Th<sub>2</sub>SiN<sub>4</sub> (space group Fddd) by r²SCAN => density 8.67 g/cm³, energy above competing phases 38 meV/atom, cohesive energy 6.72 eV/atom
ZnBe<sub>2</sub>MoN<sub>4</sub> (space group I-4) by r²SCAN => density 4.99 g/cm³, cohesive energy 4.92 eV/atom
La2Ge2S (space group R-3m) by r2SCAN+rVV10 => volume 24.5 Å³ per atom
AlSe (space group P6<sub>3</sub>/mmc) by HSE => calculated least direct gap 3.26 eV, density 3.18 g/cm³, energy above competing phases -11 meV/atom
Fe3Co4Al (space group Im-3m) by r²SCAN => largest atomic moment 3.05 μB, magnetisation 1.90 T, size of the spin polarisation at Fermi level 62 %, lead of parallel spins over the best other order 205 meV per magnetic atom
HfSnO<sub>4</sub> (space group P2/c) by HSE => volume 12.1 Å³ per atom
Mg<sub>5</sub>Al<sub>3</sub> (space group Amm2) by GGA-PBEsol (remark: doubtful) => shear modulus (Hill average) 24.49 GPa, Young's modulus (Hill average) 63.33 GPa, energy of mixing from Mg and Al in the P63/mmc structure 11.00 meV/atom, Poisson's ratio (Hill average) 0.293, longitudinal speed of sound in a polycrystal 6.266 km/s, transverse speed of sound in a polycrystal 3.391 km/s
Sc<sub>2</sub>AlN<sub>3</sub> (space group P-3m1) by GW (G0W0@PBE) => calculated smallest direct gap 2.946 eV
MgZrCu<sub>2</sub>Sn<sub>2</sub> (space group I-42d) by GGA-PBE => density 6.56 g/cm³, energy above competing phases 13 meV/atom, cohesive energy 3.79 eV/atom, states at Fermi level 0.13 per eV per atom
Cs4SnBr6 (space group R-3c) by r2SCAN+rVV10 => net magnetic moment 0.00 μB per atom
Al<sub>2</sub>I<sub>3</sub>Br<sub>3</sub> (space group Cm) by rev-vdW-DF2 => density 4.45 g/cm³
LaCu<sub>2</sub>Sb<sub>2</sub> (space group P4/nmm) by r²SCAN => density 7.71 g/cm³, energy above competing phases 91 meV/atom, cohesive energy 3.94 eV/atom, states at Fermi level 0.27 per eV per atom
alpha-Ti (space group P6<sub>3</sub>/mmc) by GGA-PBE => volume 17.3 Å³ per atom [observed: volume 17.66 Å³/atom (diffraction)]
AuAlTe<sub>2</sub> (space group I-42d) by r²SCAN => electronic permittivity by r2SCAN 10.47
VCrSb<sub>4</sub> (space group P4/nbm) by r²SCAN => density 7.67 g/cm³, energy above competing phases 152 meV/atom, cohesive energy 3.03 eV/atom, states at Fermi level 0.55 per eV per atom
rock-salt HfN (space group Fm-3m) by GGA-PBEsol => lattice constant a 4.490 Å, density 14.12 g/cm³, mean distance to the nearest neighbour 2.245 Å, mean distance from Hf to its 6 nearest neighbours 2.245 Å [observed: a = 4.518 Å (fcc), density 13.84 g/cm³ (fcc, theoretical density)]